DFT results

DFT (r2SCAN) run on Na2HfNbSi2O12P (No. 9) finished: crystallographic density Dx = 3.87 g/cm3, formation energy with respect to competing phases = 36 meV/atom, cohesive energy Ec = 6.15 eV/atom
HSE06+BSE run on Lu2O2Se (No. 164), same cell size and shape as Y2O2Se finished: refractive index at λ = 589 nm from the Bethe–Salpeter equation = 2.407
DFT (r2SCAN) run on ZnFe2Hf3 (No. 123) finished: elastic modulus c11 = 231 GPa, elastic modulus c12 = 81.3 GPa, elastic modulus c13 = 90.2 GPa, elastic modulus c33 = 217 GPa, elastic modulus c44 = 59.3 GPa, elastic modulus c66 = 64.8 GPa
SevenNet-0 (machine-learned potential) run on SnSrF6 (No. 225) finished: cell volume per atom = 21.4 Å^3/atom
DFT (r2SCAN) run on SrHf0.625Sn0.375O3 (No. 140), random mixed crystal (remark: The cell didn't keep the structure that is given, since the atoms of one kind of site moved 0.32 Å together, so its values are those of a distorted form) finished: mixing enthalpy = -10.1 meV/atom, alloy interaction parameter = -0.216 eV per shared site, crystallographic density Dx = 7.16 g/cm3, V/V_Vegard − 1 = 0.1 %
rev-vdW-DF2 run on VZrS2Se2 (P-3m1), at 1 GPa finished: highest spin moment of any atom = 1.057 μB
DFT (r2SCAN) run on (10-11)-oriented Co6ScGe6 surface (No. 189), outermost layer half a layer of Sc, subsurface Ge finished: workfunction = 4.10 eV
DFT-PBEsol run on Mg5CaP4 (No. 164), v_P (q = 0) center (next to 7 Mg), 40-site supercell finished: highest spin moment of any atom = 0.023 μB
hybrid DFT (HSE06) run on Co3Zn (P4/mmm) finished: D(E) averaged from about 0.2 eV below to about 0.2 eV above EF = 0.357 states/eV per atom, spin polarization ratio near the Fermi energy = -37.31 %, C11 = 98.00 GPa, C12 = 230.0 GPa, C13 = 110.1 GPa, C33 = 193.3 GPa
r²SCAN+rVV10 run on Ag2TlKCl6 (No. 146) finished: formation energy per atom = -1.10 eV/atom
DFT (r2SCAN) run on Mn6Fe7 (R-3m) finished: red-green coordinate a* minus yellow-blue coordinate b* = -3.6
r²SCAN with HSE06 band edges run on VAlO4 (No. 2), H_i center finished: emission linewidth at 300 K for hole capture by the 0 charge state = 0.73 eV
DFT (r2SCAN) run on L12 Ni3Sn (Pm-3m) finished: cell volume per atom = 12.6 Å^3/atom [lab value: volume = 13.03 Å³/atom (diffraction)]
r²SCAN shifted to the HSE06 gap run on CdSbO2Cl (No. 11) finished: refractive index in the long-wavelength limit = 2.05, ion-clamped dielectric constant = 4.21, n at 589 nm = 2.11, optical anisotropy Δn in the long-wavelength limit = 0.089, birefringence at 589 nm = 0.099, Abbe number = 23
SevenNet-0+D3(BJ) (machine-learned potential) run on Cs2AsF5 (No. 107) finished: formation energy per atom = -2.53 eV/atom
r²SCAN+rVV10 run on TaCo2S3 (No. 11) finished: computed bandgap energy = 0.00 eV
DFT (r2SCAN) run on MoScB4 (No. 191) finished: abs. cross section per particle volume (small sphere in water, 400–700 nm) = 15 μm²/μm³, abs. cross section per particle volume (small sphere in water, 700–1350 nm) = 5.4 μm²/μm³
DFT (r2SCAN) run on (31-1)-oriented Cr2Hf2C3 surface (No. 12), outermost layer Cr, subsurface Hf2C3 finished: tensile surface stress τ averaged over in-plane directions = 2.2 N/m
SCAN run on MoBr3 (No. 221) (remark: not the ground state; doubtful: the result may owe much to the strain of another method's geometry) finished: D(E) averaged from about 0.2 eV below to about 0.2 eV above EF = 0.482 states/eV per atom, Fermi velocity averaged over the Fermi surface = 1.649 10⁵ m/s, spin polarization ratio near the Fermi energy = 100 %, highest spin moment of any atom = 2.361 μB
r²SCAN+rVV10 with HSE06 band edges run on P3121 Se(10-10) on I-42d CuGaSe2(110) finished: hole barrier from Se into CuGaSe2 = -0.00843 eV, electron barrier from CuGaSe2 into Se = 0.203 eV
DD-RSH-CAM with spin-orbit coupling run on Ti3GeO8 (P2/m) finished: computed bandgap energy = 4.01 eV
r²SCAN+U run on WCrF6 (No. 148) finished: formation energy per atom = -2.78 eV/atom
DFT (r2SCAN) run on AlGa6AsSb6 (No. 160), at 4 gigapascals finished: cell volume per atom = 26.4 Å^3/atom
DD-RSH-CAM run on SeO2 (No. 15) finished: computed bandgap energy = 5.08 eV
r²SCAN+rVV10 run on In (101) on top of CoSn2 (101), lattice match 3 finished: ideal work of separation (W_sep) = 1.17 J/m^2, shortest interfacial contact distance = 2.55 angstrom, junction contact potential = -0.512 eV
DFT (r2SCAN) run on PaMnAgS4 (No. 74) finished: magnitude of the Mn spin magnetic moment with spin-orbit coupling = 4.26 μB
PET-OMat-S (machine-learned potential) run on Ag3LiPd4Zr4 (No. 44) finished: bulk modulus B = 111 GPa
HSE06+D3 run on Sn12PoS23 (No. 146) finished: computed Eg (with SOC) = 1.46 eV, crystallographic density Dx = 4.88 g/cm3, formation energy with respect to competing phases = 20 meV/atom
DFT (r2SCAN) run on SnAuV6 (No. 200) finished: cell volume per atom = 15.2 Å^3/atom
HSE06+SOC run on IrBr3 (No. 12), electron transport finished: Seebeck coefficient (1e+18 cm⁻³ doping, 900 K) = -817 μV/K, Seebeck coefficient (1e+19 cm⁻³ doping, 900 K) = -619 μV/K, Seebeck coefficient (1e+20 cm⁻³ doping, 900 K) = -421 μV/K, Seebeck coefficient (1e+21 cm⁻³ doping, 900 K) = -226 μV/K
r²SCAN+rVV10 with HSE06 band edges run on BaMg2Bi2 (0001) on In4Sn3O12 (001) finished: hole barrier from BaMg2Bi2 into In4Sn3O12 = 2.93 eV, electron barrier from In4Sn3O12 into BaMg2Bi2 = 0.724 eV
r²SCAN+rVV10 run on La5NiTe2 (Pbam) finished: magnitude of the Ni spin magnetic moment with spin-orbit coupling = 0.25 μB, total spin magnetic moment with spin-orbit coupling = 1.77 μB per formula unit